Q: What does HSE06 give for BiScO₃ in R3c?
A: The calculated electronic band gap is 4.29 eV.

Q: What does GW (G₀W₀@LDA) give for Rb₂PtC₂ in P3̄m1 (on the lattice of Cs2PtC2)?
A: The calculated electronic band gap is 1.39 eV.

Q: What does r2SCAN+rVV10 give for matlockite (PbClF)?
A: The calculated electronic band gap is 3.87 eV.
In experiments on it, the band gap is 5.2 eV (single crystal, reflection spectroscopy).

Q: What does HSE06 give for YTi3N5 in Cm?
A: The calculated electronic band gap is 2.33 eV.

Task: estimate the HSE06 result for LaTeI in Pnma.
Answer: calculated electronic band gap 2.24 eV

Q: What does r2SCAN+rVV10 give for BaCuSb in P63/mmc?
A: The calculated electronic band gap is 0.00 eV.

Q: What does PBE0 give for zinc-blende AlAs in F-43m (+3% uniaxial strain along [001])?
A: The calculated electronic band gap is 2.68 eV.
When unstrained AlAs (F-43m) is measured, the band gap is 2.16 eV (approximate).

Task: estimate the PBEsol0 result for NaCl-type BaS.
Answer: calculated electronic band gap 3.69 eV
In the lab, it shows a band gap of 3.81 eV (NaCl type, single crystal, 2 K, indirect, X conduction band to Gamma valence band).

Task: estimate the r2SCAN+D4 result for Li₃H(OH)₂ in P2₁/m.
Answer: calculated electronic band gap 4.43 eV

Q: What does HSE06 give for tetragonal NaBH₄ in P4₂/nmc?
A: The calculated electronic band gap is 7.62 eV.

Task: estimate the r2SCAN+D4 result for Sc₃AsO₆ in P3̄.
Answer: calculated electronic band gap 3.05 eV

Q: What does GW (G₀W₀@PBE) give for hexagonal diamond Si?
A: The calculated electronic band gap is 0.96 eV.
Measurements on it find a band gap of 1.2 eV (4-layer polytype, optical transmission).

Task: estimate the GW (G₀W₀@PBE) result for B1 MgO.
Answer: calculated electronic band gap 7.16 eV
In the lab, it shows a band gap of 8.0 eV (probably optical gap).

Task: estimate the HSE06 result for CaMg₂Bi₂ in P3̄m1.
Answer: calculated electronic band gap 1.12 eV

Task: estimate the HSE06@PBE result for Ag3AsS3 in C2/c (-2% uniaxial strain along [001]).
Answer: calculated electronic band gap 2.63 eV
Measurements on unstrained Ag3AsS3 (proustite, R3c) find a band gap of 1.85 eV (powder, diffuse reflectance spectroscopy).

Task: estimate the r2SCAN result for a sheet of SnSe2 (two layers, parallel, Se over a deeper Se).
Answer: calculated electronic band gap 0.94 eV

Q: What does HSEsol give for AlB₂N₂P in P3m1 (-3% biaxial strain in the (0001) plane) (remark: doubtful: so small a gap may close between the k-points)?
A: The calculated electronic band gap is 0.03 eV.

Q: What does HSEsol give for BaFCl in P4/nmm (on the lattice of SrFCl)?
A: The calculated electronic band gap is 6.18 eV.

Q: What does HSE06 give for Sr₈H₈I₅Br₃ in P4mm?
A: The calculated electronic band gap is 4.33 eV.

Q: What does DD-r2SCANH with spin-orbit coupling give for Li₃YN₂ in P3̄m1?
A: The calculated electronic band gap is 3.00 eV.

Task: estimate the HSE06 result for α-Zr₂N₂S.
Answer: calculated electronic band gap 1.41 eV
When Zr2N2S (P63/mmc) is measured, the optical gap is 2.9 eV (film, nanostructure, 99 nm, ellipsometry).

Task: estimate the HSE06 result for MgGeN2 in P3m1 (+1.6% biaxial strain in the (0001) plane, other dimensions held).
Answer: calculated electronic band gap 1.22 eV
In experiments on MgGeN2 (Pna21), the band gap is 4.28 eV (film, optical transmittance).

Q: What does LDA give for cubic Mg₂Ge (remark: doubtful: the gap is so narrow that the bands may be crossed or inverted)?
A: The calculated electronic band gap is 0.13 eV.
As measured, it has a band gap of 0.54 eV (antifluorite, 298 K).

Q: What does HSE06 give for Mg₂Cd₂SeS₃ in Pmc2₁?
A: The calculated electronic band gap is 2.54 eV.